DFT results

| formula | space group | case | method | remark | result | experiment |
|---|---|---|---|---|---|---|
| Hf3S5Te | R3 | ultrathin sheet, 1 layer thick | HSE06@PBE | - | calculated band gap E_g 1.64 eV | - |
| ZrTaCN | P3m1 | - | PET-OMat-S (machine-learned potential) | - | formation enthalpy -1.11 eV atom⁻¹ | - |
| Sr3Cu2Fe2O5Se2 | I4/mmm | - | DFT (r2SCAN) | - | cell volume per atom 15.1 Å³ per atom | - |
| SrCaHfTiO6 | I-4 | - | DFT (PBEsol) | - | calculated minimum direct band gap 2.899 eV | - |
| MoSTe | - | ultrathin sheet, bilayer, one layer rotated by 180°, S directly above Te | DFT (LDA) | doubtful | vacuum work function 3.55 eV | - |
| vacancy-ordered double perovskite rubidium hexabromopalladate | - | - | optB86b-vdW | - | cell volume per atom 30.6 Å³ per atom | volume 27.94 Å³/atom (diffraction) |
| AgBaYTe3 | Cmcm | - | DFT (PBE) | - | cell volume per atom 32.9 Å³ per atom | volume 31.42 Å³/atom (diffraction) |
| SrCaSi(001) slab | Pnma | 18.0 Å thick | DFT (PBEsol) | - | surface ionization potential (IP) 2.52 eV | - |
| Pr2Ni2In | P4/mbm | - | DFT (r2SCAN) | - | formation enthalpy -0.41 eV atom⁻¹ | - |
| Lu2BiSbO6 | R3 | - | hybrid DFT (HSE06) | - | calculated lowest direct bandgap 4.45 eV | - |
| Os3Ge7 | Im-3m | - | DFT (r2SCAN) | - | calculated density 10.78 g cm⁻³; E_compound − E_competing phases 58 meV per atom; cohesive energy per atom 5.15 eV atom⁻¹; DOS at E_F 0.45 per eV per atom | - |
| wurtzite AlN | P63mc | +2% uniaxial strain along [11-20] | DFT (PBEsol) | - | softest optical mode frequency at q = 0 (negative if unstable) 234.1 cm^-1; average lattice thermal conductivity at 300 K 283.3 W/m-K; lattice thermal conductivity κ_⊥ (normal to c) at 300 K 293.4 W/m-K; c-axis lattice thermal conductivity at 300 K 263.1 W/m-K; lattice thermal conductivity (κ_xx + κ_yy + κ_zz)/3 at 300 K with one isotope per element 283.6 W/m-K | unstrained AlN (2H, P63mc): thermal conductivity 2.85 W/(cm K), or 285 W/(m K); unstrained AlN (P63mc): thermal conductivity 170 W/(m K) (packaging material); unstrained AlN (wurtzite, P63mc): thermal conductivity 2.85 W/(cm K), or 285 W/(m K) (300 K, highest measured value) |
| Pd3Sb | Pmma | - | DFT (r2SCAN) | - | calculated density 11.28 g cm⁻³; E_compound − E_competing phases 40 meV per atom; cohesive energy per atom 4.10 eV atom⁻¹; DOS at E_F 0.51 per eV per atom | - |
| 1T-tin(IV) selenide | - | - | r2SCAN+rVV10 | - | effective hole mass m_h* along the direction of largest mass 1.07 mₑ; VB1–VB2 splitting at the VBM 0.46 eV; minimum CB to CB+1 separation ΔE_min around the CBM 3.47 eV; minimum VB1–VB2 splitting over states near the VBM 0.00 eV; mean in-plane effective mass of holes m_h* 1.07 mₑ | - |
| Lu2U3O10 | P-1 | - | DFT (r2SCAN) | - | magnetization M 0.27 Bohr magnetons per atom | - |
| Sr2MgMn2Sb2O2 | I4/mmm | double counting: following, kelvin: 600 | PBEsol+DMFT at 600 K | - | magnetic-ion contribution to the states at the poorer edge of that gap 30 % | - |
| NaLi3Cl4 | Pm-3m | - | PET-OMat-S (machine-learned potential) | - | cell volume per atom 18.8 Å³ per atom | - |
| Ba2H | P-4m2 | - | r2SCAN+rVV10 | - | magnetization M 0.00 Bohr magnetons per atom | - |
| Y2CuAl3 | P3m1 | - | DFT (LDA) | - | calculated density 4.58 g cm⁻³; DOS at E_F 0.41 per eV per atom | - |
| Ba2SrWO6 | C2/m | - | DD-r2SCANH with spin-orbit coupling | - | excess of the smallest direct bandgap over the fundamental bandgap at the DD-r2SCANH level 0.13 eV | - |
| MgNiN | P-6m2 | - | r2SCAN+rVV10 | - | calculated density 3.98 g cm⁻³; E_compound − E_competing phases 139 meV per atom; cohesive energy per atom 4.24 eV atom⁻¹; DOS at E_F 0.27 per eV per atom | - |
| TlAgTe | Pnma | - | hybrid DFT (HSE06) | - | calculated lowest direct bandgap 1.24 eV | - |
| chalcopyrite magnesium silicon phosphide | - | - | LAK | - | calculated lowest direct bandgap 2.09 eV | band gap 2.03 eV (chalcopyrite) |
| CsRbO6Br2 | R3m | - | MACE-MPA-0 (machine-learned potential) | doubtful: it relaxed to a cell whose proportions differ from the given one's by over 8% | cell volume per atom 21.4 Å³ per atom | - |